Computed values

FeSi (iron monosilicide) (P21/c), double counting: fixed, bands: pbesol, kelvin: 600 by PBEsol+DMFT at 600 K with a fixed double counting, paramagnetic → band gap of the paramagnetic state from DMFT 0.0 eV, DMFT quasiparticle mass enhancement m*/mb 1.70, DMFT Sommerfeld coefficient per mole of formula units 11.3 mJ/(mol K²), largest long-lived local moment along one axis in paramagnetic DMFT 0.50 μB, largest equal-time local moment ⟨m_z²⟩^(1/2) from dynamical mean-field theory (DMFT) 1.70 μB; vs experimental value: FeSi (cubic): band gap = 0.06 eV (approximate, at or below 100 K; gap disappears on warming); FeSi (cubic, P213): Sommerfeld coefficient = 5.1 mJ/(mol K²) (linear term below 0.1 K, from defect-induced carriers)
YRh2Pt (R-3m) by r²SCAN → E_above_hull 0.0 meV/atom, cohesive energy per atom 5.94 eV atom⁻¹, DOS(EF) 0.45 per eV per atom, γ_bare 4.24 mJ/(mol K²), ρ_calc 11.65 g/cc, E_form (SOC) -0.766 eV atom⁻¹
Mg4HfPt15 (P4/mmm) by r²SCAN → E_above_hull 4 meV/atom, cohesive energy per atom 5.66 eV atom⁻¹, DOS(EF) 0.81 per eV per atom, γ_bare 38.4 mJ/(mol K²), ρ_calc 17.34 g/cc, E_form (SOC) -0.709 eV atom⁻¹
Cu3Sn with 9/30 substitution of Cu atoms by Ni by r²SCAN → relative volume of formation -11.7 %, ΔfH -0.0544 eV/atom, formation energy relative to competing phases 0.070 eV/atom
LiH (F-43m) by harmonic phonons in HSE06 (as a correction to r2SCAN's) → upper-to-lower edge frequency ratio of the lowest phonon band gap (HSE06, 1 if no gap) 1.85, zero-point vibrational energy calculated with HSE06 118.0 meV/atom, phonon entropy at 298 K calculated with the HSE06 hybrid functional 20.8 J/(mol K), lattice heat capacity at 298 K from HSE06 harmonic phonons 26.2 J/(mol K); vs experimental value: LiH (Fm-3m): standard entropy = 20 J/(mol K) (298.15 K), heat capacity = 27.9 J/(mol K) (298.15 K)
Ca5Mg4Al (P4/mmm) by r²SCAN → E_above_hull 41 meV/atom, cohesive energy per atom 2.19 eV atom⁻¹, DOS(EF) 0.71 per eV per atom, γ_bare 16.8 mJ/(mol K²), ρ_calc 1.79 g/cc
WCr (Imma) by r²SCAN → E_above_hull 183 meV/atom, cohesive energy per atom 5.54 eV atom⁻¹, DOS(EF) 0.31 per eV per atom, γ_bare 1.48 mJ/(mol K²), ρ_calc 14.04 g/cc, E_form (SOC) 0.193 eV atom⁻¹
SrCu2AgSb2 (P-3m1) by r²SCAN → E_above_hull 87 meV/atom, cohesive energy per atom 3.28 eV atom⁻¹, DOS(EF) 0.48 per eV per atom, γ_bare 6.78 mJ/(mol K²), ρ_calc 7.07 g/cc, E_form (SOC) -0.353 eV atom⁻¹
YbCu3Fe4O12 (Im-3) by r2SCAN+U → E_above_hull 59 meV/atom, DOS(EF) 0.25 per eV per atom, γ_bare 11.6 mJ/(mol K²), ρ_calc 6.49 g/cc
RbSm2CuSe4 (Cmcm) by r2SCAN+rVV10 → molar heat capacity at constant volume at 50 K 88.0 J/(mol K), molar heat capacity at constant volume at 100 K 153.6 J/(mol K), molar heat capacity at constant volume at 200 K 185.6 J/(mol K), molar heat capacity at constant volume at 298 K 192.8 J/(mol K), molar heat capacity at constant volume at 600 K 197.6 J/(mol K), molar heat capacity at constant volume at 1000 K 199.2 J/(mol K)
CsCl-type YZn by PBEsol → αV/3 (300 K) 12.15 ppm/°C, thermodynamic Grüneisen parameter γth at room temperature 1.271, constant-pressure heat capacity (Cp) at room temperature 50.64 J/(mol K), entropy (298.15 K) 84.08 J/(mol K)
Tm3Mn3Ga2Si (P-62m) by r²SCAN → E_above_hull 8 meV/atom, DOS(EF) 0.44 per eV per atom, γ_bare 9.27 mJ/(mol K²), ρ_calc 8.08 g/cc, total magnetic moment without the 4f contribution 0.00 μB per formula unit
hexagonal iron germanide (FeGe) (P6/mmm), (10-10) in-plane biaxial strain of +1.5% by PBEsol+DMFT → Sommerfeld parameter γ 49.76 mJ/(mol K²); vs experimental value: FeGe (P213): Sommerfeld coefficient = 10.6 mJ/(mol K²) (at low temperatures, from the heat capacity, on single crystals)
MgScIrCu (F-43m) by r²SCAN → frequency of the lowest Γ-point optical mode (negative values denote imaginary frequencies) 116.3 cm⁻¹, αV/3 (300 K) 12.07 ppm/°C, thermodynamic Grüneisen parameter γth at room temperature 1.833, constant-pressure heat capacity (Cp) at room temperature 96.20 J/(mol K), entropy (298.15 K) 135.16 J/(mol K)
WNi7 (P-6m2), +3% uniaxial strain along [1-100], other dimensions held by PBEsol+DMFT → Sommerfeld parameter γ 22.960 mJ/(mol K²)
In3SbTe2 (IST) (P-3m1) by r2SCAN+rVV10 → E_above_hull 53 meV/atom, cohesive energy per atom 2.93 eV atom⁻¹, DOS(EF) 0.25 per eV per atom, γ_bare 3.54 mJ/(mol K²), ρ_calc 6.93 g/cc, E_form (SOC) -0.303 eV atom⁻¹
Sc2SnGe (C2/m) by PET-MAD, harmonic, on a structure that the potential relaxed and DFT didn't → ω_upper/ω_lower of the lowest phonon gap (MLIP, 1 if none) 1, ZPE (MLIP) 30.6 meV/atom, MLIP vibrational entropy S_vib at 298 K 133.6 J/(mol K)
Ta5Al4 (P63/mcm) by r²SCAN → E_above_hull 78 meV/atom, cohesive energy per atom 6.26 eV atom⁻¹, DOS(EF) 0.33 per eV per atom, γ_bare 7.02 mJ/(mol K²), ρ_calc 11.21 g/cc, E_form (SOC) -0.252 eV atom⁻¹
melt-quenched amorphous Si0.88B0.06Ca0.06O0.456N0.969 by r2SCAN+rVV10 (remark: a learned potential made the glass) → vibrational contribution to the entropy at room temperature 1.35 k_B per atom, zero point energy EZP 109 meV/atom
HfTaAg (P4/nmm) by r²SCAN → E_above_hull 29 meV/atom, cohesive energy per atom 5.78 eV atom⁻¹, DOS(EF) 0.79 per eV per atom, γ_bare 5.55 mJ/(mol K²), ρ_calc 13.74 g/cc, E_form (SOC) -0.047 eV atom⁻¹
Sc2Mg2Hf3 (Cmmm) by r²SCAN → E_above_hull 84 meV/atom, cohesive energy per atom 4.30 eV atom⁻¹, DOS(EF) 1.13 per eV per atom, γ_bare 18.62 mJ/(mol K²), ρ_calc 6.79 g/cc, E_form (SOC) 0.059 eV atom⁻¹
TiRh4Zn2In (P4/mmm) by r²SCAN → E_above_hull 0.0 meV/atom, cohesive energy per atom 4.66 eV atom⁻¹, DOS(EF) 0.21 per eV per atom, γ_bare 4.00 mJ/(mol K²), ρ_calc 10.2 g/cc
Mg6RhAu5 (Cmmm) by r²SCAN → E_above_hull 13 meV/atom, cohesive energy per atom 3.33 eV atom⁻¹, DOS(EF) 0.31 per eV per atom, γ_bare 8.9 mJ/(mol K²), ρ_calc 10.06 g/cc, E_form (SOC) -0.598 eV atom⁻¹
CaAu2Ge2 (I4/mmm) by r²SCAN → S_vib at 50 K 51.5 J/(mol K), S_vib at 100 K 107.0 J/(mol K), S_vib at 200 K 182.5 J/(mol K), S_vib at 298 K 230.0 J/(mol K), S_vib at 600 K 315.5 J/(mol K), S_vib at 1000 K 379.0 J/(mol K)